Calculated properties

With r2SCAN (on a learned potential's structures, which DFT didn't relax again where its forces were small, with any size correction from that potential's own relaxations), we obtain for Ba₃SiO₅ in I4/mcm (ion: Cu, by: interstitial, directions: 1) a migration barrier for interstitial Cu of 0.92 eV.
With GLLB-SC, we obtain for AlBP2 in R3m a hole mass (harmonic mean over directions) of 0.371 m_e.
With r2SCAN+rVV10, we obtain for NaMn₂AuAs₂ in I4mm a hole mass in the heaviest direction of 1.41 mₑ, a holes' distance to the next band at their edge of 0.24 eV, an electrons' least distance to the next band, among the states near their edge of 0.38 eV and a holes' least distance to the next band, among the states near their edge of 0.17 eV.
Calculations on BaSrCl4 in Pmn21 with r2SCAN+rVV10 yield a net moment of 0.00 μB/atom.
Calculations on NaAu₃S₂ in P3̄m1 with r2SCAN+rVV10 yield a density of 7.76 g/cm³ and a cohesive energy of 3.40 eV/atom.
Calculations on ScZrSiP in Cmcm with DFT (r2SCAN) yield a bulk modulus of 117 GPa.
Calculations on beta-Sn with PET-OMat-S (machine-learned potential) yield a volume of 28.5 Å³/atom. As measured, Sn (I41/amd) has a volume of 27.06 Å³/atom (298 K, diffraction).
With PET-OMAD-S (machine-learned potential), we obtain for Cu₄IBr₃ in P4̄3m a transverse speed of sound in a polycrystal of 1.502 km/s and an elastic Debye temperature of 177.8 K.